Calculated properties

Within DFT-r2SCAN, Ti6CuAl in Pm-3 is found to have a ρ of 4.91 g/cm3, a decomposition energy ΔEd (compound minus competing phases) of 56 meV/atom, an atomization energy per atom of 4.59 eV per atom and a DOS at the Fermi level of 0.94 per eV per atom.

Within DFT-PBEsol, WAl5 in P6322 is found to have an E_f of -0.16 eV per atom.

A film with its surfaces parallel to the (11-20) planes of ordered Cd0.5Hg0.5Te (~9 Å thick ({110} of the parent cubic lattice)) was studied in DFT-HSE06, where its calculated band-gap energy equals 1.64 eV.

Within DFT-HSE06, Rb2PdI5 in C2/m is found to have a calculated min. direct gap of 0.89 eV.

Within PBE+D3(BJ), rocksalt silver monobromide is found to have a calculated band-gap energy of 0.68 eV. Measurements on AgBr (Fm-3m) find a band gap of 2.5 eV (powder, UV-vis diffuse reflectance).

Ba5Ta4S15 in C2/m was studied in the Wannier-Mott model (on r²SCAN's masses and permittivity), where its effective Bohr radius of the Mott-Wannier exciton equals 8.3 Å and its Wannier-Mott exciton binding energy equals 0.120 eV.

Within r²SCAN+rVV10, Rb2PtI6 (rubidium hexaiodoplatinate(IV)) in I4/m is found to have a net magnetic moment μ of 0.00 μB per atom.

Within r²SCAN+rVV10, half-Heusler niobium iron antimonide is found to have a mean atomic volume of 17.2 Å³ per atom.

Within r²SCAN+rVV10, K3NbTe3Se in Pnma is found to have a net magnetic moment μ of 0.00 μB per atom.

Cs3K4Pb8 in R-3m was studied in DFT-r2SCAN, where its ρ equals 5.40 g/cm3, its decomposition energy ΔEd (compound minus competing phases) equals 51 meV/atom, its atomization energy per atom equals 2.19 eV per atom and its DOS at the Fermi level equals 0.43 per eV per atom.

Within DFT-r2SCAN, Cu8P4H in P4mm (NSP calculation) is found to have a ρ of 6.29 g/cm3, an atomization energy per atom of 3.64 eV per atom and a DOS at the Fermi level of 0.32 per eV per atom.

ordered Mg2Sn0.5Ge0.5 in P4/mmm was studied in SCAN, where its mean atomic volume equals 23.5 Å³ per atom.